Computed values

Sn4Se3Te (space group Cmmm), -1.2% biaxial strain in the (010) plane / DFT-r2SCAN / volume: 27.8 Å³/atom
Co2Ni3Rh (space group C2/m) / DFT-r2SCAN / volume: 11.3 Å³/atom
CePt8 (space group R32) / DFT-r2SCAN / volume: 17.2 Å³/atom
C6H10F6N2Si (space group P2/c) / r²SCAN+rVV10 / volume: 9.0 Å³/atom [experiment: volume = 9.40 Å³/atom (100 K, diffraction)]
HfV3N4 (space group Pm-3m) / DFT-PBEsol / volume: 9.3 Å³/atom
zircon-type ScAsO4 / DFT-r2SCAN / volume: 11.5 Å³/atom
YAlPAs (space group Cc) / DFT-HSE06 / volume: 22.2 Å³/atom
Ag2SbS3 (space group Imm2) / DFT-PBEsol / volume: 22.9 Å³/atom
SnPb4S2Se3 (space group Imm2) / DFT-PBEsol / volume: 26.9 Å³/atom
stannite-type Cu2CdSnTe4, +1.6% strain applied along the [001] axis / DFT-r2SCAN / volume: 30.4 Å³/atom
SnBiSe3 (space group R-3) / rev-vdW-DF2 / volume: 29.4 Å³/atom
CuF2 (space group Cmce) / DFT (LDA) (remark: not the ground state; doubtful) / volume: 10.7 Å³/atom [experiment: CuF2 (P21/c): volume = 11.57 Å³/atom (diffraction)]